Task: estimate the r²SCAN result for triclinic CaCuF₆ (P1̄).
Answer: net magnetization 0.00 μ_B/atom

Q: What does r²SCAN give for rhombohedral In₂Ti₃ (R3̄m) (remark: the magnetic order is undecided)?
A: The net magnetization is 0.00 μ_B/atom.

Task: estimate the HSE06 result for hexagonal Ba₃Bi₂N₂Sr₃ (P6₃/mmc).
Answer: net magnetization 0.00 μ_B/atom

Task: estimate the r²SCAN+U result for triclinic F₇LiO₃V₃ (P1).
Answer: net magnetization 0.07 μ_B/atom

Task: estimate the PBEsol+SOC result for tetragonal Fe₄RuV₅ (P4/mmm).
Answer: net magnetization 0.36 μ_B/atom

Task: estimate the r²SCAN+rVV10 result for Rb3BiPu3S8 (R-3m).
Answer: net magnetization 0.93 μ_B/atom

Q: What does r²SCAN give for MnAu5 (Pmmn) (spins ferromagnetic)?
A: The net magnetization is 0.75 μ_B/atom.

Q: What does r²SCAN give for cubic CdGd₄Pt (F4̄3m)?
A: The net magnetization is 0.64 μ_B/atom.

Q: What does r²SCAN+U give for monoclinic CdF₈MoNa₂ (C2/m)?
A: The net magnetization is 0.17 μ_B/atom.

Task: estimate the r²SCANh result for CoAlO3 (R-3).
Answer: net magnetization 0.00 μ_B/atom

Q: What does r²SCAN give for YMn6Ge6 (P6/mmm)?
A: The net magnetization is 0.00 μ_B/atom.

Q: What does r²SCAN+rVV10 give for monoclinic MnSb₂Se₅ (P2₁/m) (remark: the magnetic order is undecided)?
A: The net magnetization is 0.38 μ_B/atom.

Task: estimate the r²SCAN result for hexagonal Fe₃Mn (P6̄m2).
Answer: net magnetization 3.05 μ_B/atom

Q: What does HISS give for a film, in (100) orientation, of Co₂NiTa (thickness ≈ 9 Å, Ru substituted for the outermost Co)?
A: The net magnetization is 0.68 μ_B/atom.

Task: estimate the HSE12s result for Ni5Ag3 (Cmmm) (remark: doubtful: it relaxed to a cell whose proportions differ from the given one's by over 8%).
Answer: net magnetization 0.65 μ_B/atom

Q: What does r²SCAN give for orthorhombic PtY₂ (Cmc2₁)?
A: The net magnetization is 0.00 μ_B/atom.

Q: What does HSE06 give for tetragonal Cu₃Fe₆Ni₂Pd (P4/mmm)?
A: The net magnetization is 1.65 μ_B/atom.

Task: estimate the WC result for rutile vanadium dioxide (at 10 GPa).
Answer: net magnetization 0.32 μ_B/atom

Q: What does r²SCAN+rVV10 give for trigonal Bi₂S₆Se₂Sr₅ (P3̄m1)?
A: The net magnetization is 0.00 μ_B/atom.

Q: What does r²SCAN give for A-site-ordered perovskite BaLaCo2O6 (P4/mmm)?
A: The net magnetization is 0.47 μ_B/atom.
Experiment gives BaLaCo2O6 (P4/mmm) a saturation moment per atom of 0.3 μB (5 K, SQUID magnetometry).

Q: What does vdW-DF3-opt2 give for rhombohedral BiInO₃ (bismuth indate) (R3̄)?
A: The net magnetization is 0.00 μ_B/atom.

Task: estimate the HSE06 result for wolframite-type scandium tantalate.
Answer: net magnetization 0.00 μ_B/atom

Task: estimate the r²SCAN+U result for trigonal MnO₆PdTe (P3̄1c).
Answer: net magnetization 0.00 μ_B/atom

Q: What does r²SCAN+U give for cubic LaMn₃O₁₂V₄ (Im3̄)?
A: The net magnetization is 1.00 μ_B/atom.